Calculated properties

According to r2SCANh, Sr<sub>2</sub>MgMoO<sub>6</sub> [I4/m] has a calculated band gap of 3.40 eV. Experimentally, it has a band gap of 2.7 eV (powder, diffuse reflectance).
At the HSE06@PBE level, c-BN ((111) biaxial strain, ε = -1%) shows a calculated band gap of 5.85 eV. When unstrained BN (cubic, F-43m) is measured, the band gap is 6.5 eV (300 K).
According to GW (G0W0@PBEsol), Be<sub>2</sub>TeS [P-4m2] has a calculated band gap of 2.40 eV.
At the HSE06 level, CsLaHgTe<sub>3</sub> [Cmcm] shows a calculated band gap of 1.83 eV.